DFT results

[DFT-r2SCAN] ZrTi2PtN in P4/mmm, no. 123: energy above the hull (EAH) = 65 meV/atom, crystal binding energy relative to isolated atoms = 6.40 eV per atom, density of states at the Fermi level = 0.61 per eV per atom, band-structure Sommerfeld coefficient γ_band = 7.15 mJ/(mol K²), calculated density = 8.88 g/cm^3, formation energy per atom including spin-orbit coupling = -1.292 eV per atom
[PBEsol+DMFT] Co2Pt3Ni4 in C2/m, no. 12: Sommerfeld parameter γ = 150.48 mJ/(mol K²)
[PBEsol+DMFT] PdAl2Br4Cl2 in I4/mmm: Sommerfeld parameter γ = 8.424 mJ/(mol K²)
[DFT-r2SCAN] VMo2Ge in P4_2/mmc, no. 131: energy above the hull (EAH) = 25 meV/atom, crystal binding energy relative to isolated atoms = 5.22 eV per atom, density of states at the Fermi level = 0.49 per eV per atom, band-structure Sommerfeld coefficient γ_band = 4.60 mJ/(mol K²), calculated density = 9.04 g/cm^3
[DFT-r2SCAN] VGe2 (vanadium digermanide) in P6_222, no. 180: isochoric molar heat capacity at 50 K = 13.2 J/(mol K), isochoric molar heat capacity at 100 K = 41.1 J/(mol K), isochoric molar heat capacity at 200 K = 63.3 J/(mol K), isochoric molar heat capacity at 298 K = 69.3 J/(mol K), isochoric molar heat capacity at 600 K = 73.5 J/(mol K), isochoric molar heat capacity at 1000 K = 74.4 J/(mol K)
[PBEsol+DMFT at 600 K with a fixed double counting, paramagnetic] B20 manganese monosilicide in P2_13, no. 198, double counting: fixed, bands: pbesol, kelvin: 600: paramagnetic DMFT band gap = 0.0 eV, DMFT mass enhancement 1/Z = 2.06, Sommerfeld constant per formula unit calculated within DMFT = 13.3 mJ/(mol K²), long-lived local magnetic moment (DMFT) = 0.83 Bohr magnetons, instantaneous on-site magnetic moment m_inst (DMFT) = 2.05 Bohr magnetons [experimental value: MnSi (P213): band gap = 0 eV (a metal, no gap), Sommerfeld coefficient = 38 mJ/(mol K²) (early sample of moderate quality, heat capacity)]
[PBEsol+DMFT] Zr2TaVGe2 in Immm, no. 71: Sommerfeld parameter γ = 8.502 mJ/(mol K²)
[DFT-r2SCAN] Zr5Ga2Se2 in Cmce: energy above the hull (EAH) = 7 meV/atom, crystal binding energy relative to isolated atoms = 5.38 eV per atom, density of states at the Fermi level = 0.35 per eV per atom, band-structure Sommerfeld coefficient γ_band = 7.47 mJ/(mol K²), calculated density = 7.07 g/cm^3
[PET-OMAD-S (machine-learned potential)] W3Al in Pm-3n: lowest optical phonon frequency at Γ (imaginary shown as negative) = 114.4 cm-1, mean linear thermal expansivity at 300 K = 6.131 ×10⁻⁶ K⁻¹, thermodynamic Grüneisen parameter γth at 300 K = 1.814, CP(T = 300 K) = 92.84 J/(mol K), entropy at 298.15 K = 123.60 J/(mol K)
[DFT-r2SCAN] half-Heusler TmPdBi (remark: 4f levels left out): energy above the hull (EAH) = 0.0 meV/atom, density of states at the Fermi level = 0.008 per eV per atom, band-structure Sommerfeld coefficient γ_band = 0.054 mJ/(mol K²), calculated density = 11.1 g/cm^3, formation energy per atom including spin-orbit coupling = -1.002 eV per atom
[PBEsol+DMFT] Ti2Co in I4/mmm, no. 139: Sommerfeld parameter γ = 10.116 mJ/(mol K²) [experimental value: Ti2Co (Fd-3m): Sommerfeld coefficient = 5.85 mJ/(mol K²) (by heat capacity, on a single crystal)]
[DFT-r2SCAN] CoFe2Se4 in Cm, no. 8: energy above the hull (EAH) = 91 meV/atom, crystal binding energy relative to isolated atoms = 3.76 eV per atom, density of states at the Fermi level = 0.38 per eV per atom, band-structure Sommerfeld coefficient γ_band = 6.23 mJ/(mol K²), calculated density = 6.43 g/cm^3
[PBEsol+DMFT] Ir4Pt4CuNi5 in P-1, no. 2: Sommerfeld parameter γ = 69.62 mJ/(mol K²)
[PBEsol+DMFT] SrPdAuAsSb in P4/nmm, no. 129: Sommerfeld parameter γ = 3.355 mJ/(mol K²)
[DFT-r2SCAN] BaAu2As2 in C2/m, no. 12: energy above the hull (EAH) = 90 meV/atom, crystal binding energy relative to isolated atoms = 3.51 eV per atom, density of states at the Fermi level = 0.17 per eV per atom, band-structure Sommerfeld coefficient γ_band = 1.95 mJ/(mol K²), calculated density = 9.67 g/cm^3, formation energy per atom including spin-orbit coupling = -0.583 eV per atom
[DFT (LDA)] rock-salt strontium sulphide (SrS): mean linear thermal expansivity at 300 K = 12.21 ×10⁻⁶ K⁻¹, thermodynamic Grüneisen parameter γth at 300 K = 1.413, CP(T = 300 K) = 47.80 J/(mol K), entropy at 298.15 K = 66.04 J/(mol K) [experimental value: linear thermal expansion coefficient = 14 10⁻⁶/K (rock salt, 298 K), heat capacity = 48.7 J/(mol K) (298 K), standard entropy = 17 cal/(mol K)]
[r2SCAN+rVV10] AgCuPSe4 in I-4, no. 82: vibrational contribution to the entropy at 50 K = 54.6 J/(mol K), vibrational contribution to the entropy at 100 K = 119.0 J/(mol K), vibrational contribution to the entropy at 200 K = 212.8 J/(mol K), vibrational contribution to the entropy at 298 K = 275.8 J/(mol K), vibrational contribution to the entropy at 600 K = 393.4 J/(mol K), vibrational contribution to the entropy at 1000 K = 481.6 J/(mol K)
[PBEsol+DMFT] W4Ni in I4/m, no. 87: Sommerfeld parameter γ = 10.440 mJ/(mol K²)
[r2SCAN, harmonic, at constant volume] ordered MgSe0.5S0.5 in P-4m2, no. 115: harmonic vibrational heat capacity at 298 K calculated with r2SCAN = 44.8 J/(mol K)
[DFT-r2SCAN] BaRhZn in P-6m2, no. 187: energy above the hull (EAH) = 73 meV/atom, crystal binding energy relative to isolated atoms = 3.31 eV per atom, density of states at the Fermi level = 0.35 per eV per atom, band-structure Sommerfeld coefficient γ_band = 2.46 mJ/(mol K²), calculated density = 6.68 g/cm^3
[r2SCAN+rVV10] a-Ga0.15Sb0.13Te0.72 (remark: a learned potential made the glass): vibrational entropy at 300 K = 5.83 k_B per atom, vibrational zero-point energy = 18.7 meV/atom
[DFT-r2SCAN] Lu3BiSe2 in P-3m1, no. 164: energy above the hull (EAH) = 55 meV/atom, crystal binding energy relative to isolated atoms = 4.84 eV per atom, density of states at the Fermi level = 0.38 per eV per atom, band-structure Sommerfeld coefficient γ_band = 5.34 mJ/(mol K²), calculated density = 10.09 g/cm^3, formation energy per atom including spin-orbit coupling = -1.440 eV per atom
[DFT-r2SCAN] Ti4AuSiN2 in P-6m2: energy above the hull (EAH) = 67 meV/atom, crystal binding energy relative to isolated atoms = 5.82 eV per atom, density of states at the Fermi level = 0.39 per eV per atom, band-structure Sommerfeld coefficient γ_band = 7.44 mJ/(mol K²), calculated density = 7.21 g/cm^3, formation energy per atom including spin-orbit coupling = -1.274 eV per atom
[PBEsol+DMFT] HfVTe4 in P-3m1, no. 164, 1/1 superlattice: Sommerfeld parameter γ = 32.250 mJ/(mol K²)